DFT results

MACE-MPA-0 (machine-learned potential) predicts that tetragonal Cu2FeCl4 (I-42m, No. 121) has a B0 of 17 GPa. r2SCAN predicts that Pd6PtSi (R-3) has a B0 of 172 GPa. r2SCAN gives orthorhombic ScMnGe2 (Pbam, No. 55) a B0 of 85 GPa. MACE-MPA-0 (machine-learned potential) gives hexagonal Ti4AlC2S (P-6m2, No. 187) a B0 of 156 GPa. PBEsol gives La2AsTe (P4/mmm) a B0 of 68 GPa. r²SCAN+rVV10 gives La6GaSb2 (P-62m) a B0 of 49 GPa. r²SCAN+rVV10 gives triclinic SrBi5O9 (P1, No. 1) a B0 of 56 GPa. r2SCAN predicts that trigonal Ca2Bi2Mg2O9 (P-3c1, No. 165) has a B0 of 121 GPa. r2SCAN gives L12 Fe3Ga a B0 of 173 GPa. r2SCAN gives rhombohedral Hf3Cu2Zn7 (R-3m, No. 166) a B0 of 129 GPa. In the lab, CdCO3 (R-3c) shows a bulk modulus of 98 GPa (powder, 295 K, X-ray P-V data to 7.3 GPa). optB86b-vdW, Reuss's bound, as under hydrostatic pressure predicts that otavite (CdCO3) (R-3c) has a B0 of 94 GPa. r2SCAN predicts that tetragonal HoMn2Si2 (I4/mmm, No. 139) has a B0 of 132 GPa. r2SCAN predicts that HfNbSnC (P-3m1) has a B0 of 159 GPa. r2SCAN gives Ag3Sn (Cmcm) a B0 of 89 GPa. r²SCAN+rVV10 gives tetragonal Ca2InBi4 (I4/mmm, No. 139) a B0 of 43 GPa. Experimentally, SrCl2 (Fm-3m) has a bulk modulus of 34.3 GPa (195 K, from ultrasonic pulse-echo elastic constants). AFQMC, under hydrostatic pressure gives fluorite-type SrCl2 (r2SCAN+rVV10 optimized structure) (remark: in a supercell of 6 atoms, carried to the infinite crystal by the RPA) a B0 of 37 GPa. r²SCAN+rVV10 gives orthorhombic Ti2PS10 (P2_12_12, No. 18) a B0 of 17 GPa. r²SCAN+rVV10 gives rhombohedral InSbS2 (R-3m, No. 166) a B0 of 67 GPa. PET-OMat-S (machine-learned potential) gives MgCd3S2Se2 (R3m) a B0 of 49 GPa. Measurements on MnS (Fm-3m) find a bulk modulus of 72 GPa. r²SCAN+rVV10 predicts that β-MnS (F-43m, No. 216) has a B0 of 62 GPa. r²SCAN+U predicts that tetragonal Mg14ZnNiO16 (P4/mmm, No. 123) has a B0 of 171 GPa. In the lab, MnB4 (P21/c) shows a bulk modulus of 254 GPa (monoclinic, Peierls-distorted, synchrotron powder X-ray diffraction in diamond anvil cell). PBE0 predicts that monoclinic MnB4 (P2_1/c, No. 14) has a B0 of 292 GPa. PBEsol predicts that orthorhombic Ca4NPTe (Cmcm, No. 63) has a B0 of 56 GPa. r²SCAN+U gives MgMnGeO4 (Pnma) a B0 of 121 GPa. In experiments on GeO2 (amorphous), the bulk modulus is 24 GPa (adiabatic). r2SCAN gives pyrite-type GeO2 a B0 of 282 GPa. r2SCAN gives monoclinic Hf2Nb2C3 (C2/m, No. 12) a B0 of 217 GPa. r2SCAN gives hexagonal Zr3IrPt2Al3 (P-62m, No. 189) a B0 of 167 GPa. PBEsol gives orthorhombic ScPtNiCu (Pmmm, No. 47) a B0 of 174 GPa. r²SCAN+U gives orthorhombic MnWO3F2 (Cmcm, No. 63) a B0 of 96 GPa. r2SCAN predicts that hexagonal Fe3Co3Ga2B (P-62m, No. 189) has a B0 of 175 GPa. r2SCAN predicts that rhombohedral Ni2AuSn4 (R-3m, No. 166) has a B0 of 101 GPa. PBEsol gives Ga7PSb6 (I-4m2) a B0 of 54 GPa.